Simulation summary

With r2SCAN, we obtain for Ba5Al5Pb (space group No. 187) a ρ_a(300 K) of 73 μΩ cm and an electrical resistivity along the c axis at 300 K of 110 μΩ cm.

With r2SCAN, we obtain for PdPtAuIn (space group No. 47) a ρ_a(300 K) of 8.0 μΩ cm, a ρ_b(300 K) of 12 μΩ cm and an electrical resistivity along the c axis at 300 K of 14 μΩ cm.

Calculations on Pd2AgZn (space group No. 123) with r2SCAN yield a ρ_a(300 K) of 2.7 μΩ cm and an electrical resistivity along the c axis at 300 K of 2.9 μΩ cm.

With PBEsol + SOC, we obtain for La2NiSb4 (space group P-4m2) a ρ_a(300 K) of 29 μΩ cm and an electrical resistivity along the c axis at 300 K of 270 μΩ cm.

Calculations on NbMoNi6 (space group Pmm2) with r2SCAN yield a ρ_a(300 K) of 42 μΩ cm, a ρ_b(300 K) of 15 μΩ cm and an electrical resistivity along the c axis at 300 K of 69 μΩ cm.

As measured, Pt3Te4 (R-3m) has a resistivity of 26 μΩ cm (trigonal layered mitrofanovite, single crystal, in the basal plane, 295 K, four-point probe). Calculations on mitrofanovite Pt3Te4 with r2SCAN yield a ρ_a(300 K) of 14 μΩ cm and an electrical resistivity along the c axis at 300 K of 49 μΩ cm.

Experiment gives ZrGeTe (P4/nmm) a resistivity of 50 μΩ cm (tetragonal ZrSiS-type (PbFCl-type), single crystal, in the basal plane, 300 K, four-point ac resistivity). With r2SCAN, we obtain for ZrGeTe (space group P4/nmm) a ρ_a(300 K) of 14 μΩ cm and an electrical resistivity along the c axis at 300 K of 150 μΩ cm.

With PBEsol + SOC, we obtain for CoSbTe (space group No. 31) a ρ_a(300 K) of 21 μΩ cm, a ρ_b(300 K) of 31 μΩ cm and an electrical resistivity along the c axis at 300 K of 24 μΩ cm.

With PBEsol + SOC, we obtain for Sc3NiPt2In3 (space group P-62m) a ρ_a(300 K) of 76 μΩ cm and an electrical resistivity along the c axis at 300 K of 26 μΩ cm.

Calculations on HoPdSn (space group Pnma) with r2SCAN yield a ρ_a(300 K) of 44 μΩ cm, a ρ_b(300 K) of 28 μΩ cm and an electrical resistivity along the c axis at 300 K of 42 μΩ cm.

With r2SCAN, we obtain for Zr5C4N (space group No. 166) a ρ_a(300 K) of 18 μΩ cm and an electrical resistivity along the c axis at 300 K of 32 μΩ cm.

Calculations on LaZn2Al2 (space group No. 139) with r2SCAN yield a ρ_a(300 K) of 12 μΩ cm and an electrical resistivity along the c axis at 300 K of 23 μΩ cm.

Calculations on ordered Sn0.75Ge0.25 (space group No. 115) with PBEsol + SOC yield a ρ_a(300 K) of 22 μΩ cm and an electrical resistivity along the c axis at 300 K of 25 μΩ cm.

Calculations on TiNiIrZn (space group I-4m2) with PBEsol + SOC yield a ρ_a(300 K) of 51 μΩ cm and an electrical resistivity along the c axis at 300 K of 5.0 μΩ cm.

Calculations on CaPdCd (space group No. 62) with r2SCAN yield a ρ_a(300 K) of 12 μΩ cm, a ρ_b(300 K) of 9.4 μΩ cm and an electrical resistivity along the c axis at 300 K of 11 μΩ cm.